DFT results

## LaRh2Sn2 in P4/nmm, #129
DFT-PBEsol results
V/N: 21 A^3/atom

## CdZrF6 in R-3, #148
DFT-r2SCAN results
V/N: 17 A^3/atom

## Sr3CoO5 in I4/mcm, #140
DFT-r2SCAN results
V/N: 15 A^3/atom

## NaGa2H7 in Pc
DFT-r2SCAN results
V/N: 15 A^3/atom

## BaSr6O2(O2)5 in C2/m, #12
DFT-r2SCAN results
V/N: 15 A^3/atom

## Al in Fm-3m, #225, at p = 10 GPa
PET-OMAD-S (machine-learned potential) results
V/N: 15 A^3/atom
lab value: Al (Fm-3m) at ambient pressure: volume 16.60 Å³/atom (diffraction)

## BiCuO2 in P2_1/m, #11
optB86b-vdW results
V/N: 16 A^3/atom

## Rb2Li2Lu2O5 in P3m1, #156
r2SCANh results
V/N: 14 A^3/atom

## low cristobalite (SiO2), at p = 6 GPa
LAK results
V/N: 11 A^3/atom
lab value: SiO2 (P41212) at ambient pressure: volume 14.27 Å³/atom (diffraction)

## LaReOs3As12 in R-3
DFT-r2SCAN results
V/N: 19 A^3/atom

## TaNbC2 in P-6m2, #187
PBEsol+SOC results
V/N: 11 A^3/atom

## LaH2F in P6/mmm, #191
DFT-PBE results
V/N: 18 A^3/atom

## diamond-cubic Ge
DFT-PBEsol results
V/N: 23 A^3/atom
lab value: volume 22.64 Å³/atom (298 K, diffraction)

## cubic CaF2, under biaxial strain of -2% in the (001) plane
DFT-PBEsol results
V/N: 13 A^3/atom
lab value: unstrained CaF2 (Fm-3m): volume 13.59 Å³/atom (298 K, diffraction)

## MoB in P-6m2, #187
DFT-r2SCAN results
V/N: 11 A^3/atom
lab value: MoB (I41/amd): volume 10.23 Å³/atom (diffraction)

## FePtO3(OH) in P2_1, #4
r2SCAN+U results
V/N: 9 A^3/atom